Calculated properties

r²SCAN+U run on CuMn2CrO6 (P1, #1) finished: ΔHf = -1.79 eV/atom
r2SCAN run on Rb7Cu3O8 (P1) finished: ΔHf = -1.16 eV/atom
PBEsol run on Ca2In4SO7 (R3m, #160) finished: ΔHf = -1.88 eV/atom
r2SCAN run on Tl2TeBr6 (P4/mnc, #128) finished: ΔHf = -0.70 eV/atom
r2SCAN run on LaPd4Sn12 (Im-3, #204) finished: ΔHf = -0.35 eV/atom
HSEsol run on Sr7PdGa16Te16Se16 (P2, #3) finished: ΔHf = -0.95 eV/atom
r²SCAN+rVV10 run on LiVWS4 (Pmma) finished: ΔHf = -1.16 eV/atom
r2SCAN run on V6Mo5As (Immm) finished: ΔHf = -0.17 eV/atom
PBEsol run on In4Al3P6As (R3m, #160) finished: ΔHf = -0.33 eV/atom
r2SCAN run on CuSeO3·2H2O (P212121) finished: ΔHf = -0.94 eV/atom [observed: formation enthalpy -998.6 kJ/mol for CuSeO3(H2O)2 (single crystal, 298.15 K, reaction calorimetry)]
r2SCAN run on γ-InSe (R3m) finished: ΔHf = -0.68 eV/atom [observed: formation enthalpy -118 kJ/mol (rhombohedral, 298 K)]
PET-OMat-S (machine-learned potential) run on B2 RhGa finished: ΔHf = -0.66 eV/atom [observed: formation enthalpy -146 kJ/mol (by direct synthesis calorimetry)]
BEEF-vdW run on BaCaY4O8 (F-43m, #216) finished: ΔHf = -3.43 eV/atom
r2SCAN run on Cd3InCr8AsSe3S12 (Pm, #6) finished: ΔHf = -0.92 eV/atom
r²SCAN+rVV10 run on Cs(OF2)(PF6) (P21/c, #14) finished: ΔHf = -2.24 eV/atom
r2SCAN run on BaCa2Y6O12 (P-6) finished: ΔHf = -3.61 eV/atom
MACE-MPA-0 (machine-learned potential) run on RuNb2Cr2N5 (Imm2, #44) finished: ΔHf = -0.44 eV/atom
r2SCAN run on CrV2CN2 (P3m1) finished: ΔHf = -0.82 eV/atom
r²SCAN+rVV10 run on SrPbSnBr6 (P42nm, #102) finished: ΔHf = -1.37 eV/atom
r2SCAN run on Y2Pt4AlSi3 (P-4m2) finished: ΔHf = -1.21 eV/atom
r²SCAN+U run on babingtonite (Ca2Fe2Si5O14(OH)) finished: ΔHf = -2.84 eV/atom
PBEsol run on CsIF (I4/mmm, #139) finished: ΔHf = -1.90 eV/atom
r2SCAN run on AuPd4In (Cmmm, #65) finished: ΔHf = -0.34 eV/atom
MS-B86bl run on Au2Ag3 (C2/m, #12) (remark: doubtful: it includes the strain energy of another functional's geometry) finished: ΔHf = -0.06 eV/atom
MACE-MPA-0 (machine-learned potential) run on KLaIn2Cl6 (R3, #146) finished: ΔHf = -1.81 eV/atom
r²SCAN+rVV10 run on K3Ce2ZrSe6 (C2/m, #12) finished: ΔHf = -1.85 eV/atom
HSE06 run on SrMg2PtIn (I4mm, #107) (remark: doubtful: it includes the strain energy of another functional's geometry) finished: ΔHf = -0.57 eV/atom
rev-vdW-DF2 run on KAsSe2 (Cc) finished: ΔHf = -0.61 eV/atom
optB88-vdW run on Zr4Se3S (C2, #5) (remark: doubtful: it includes the strain energy of another functional's geometry) finished: ΔHf = -1.49 eV/atom
r2SCAN run on AuCu6Zn (P4/mmm, #123) finished: ΔHf = -0.05 eV/atom
r²SCANh run on alpha-magnesium dihydride (P42/mnm, #136) finished: ΔHf = -0.27 eV/atom [observed: formation enthalpy -0.26 eV/atom (rutile)]
r2SCAN run on FeGa4 (Im-3m) finished: ΔHf = -0.08 eV/atom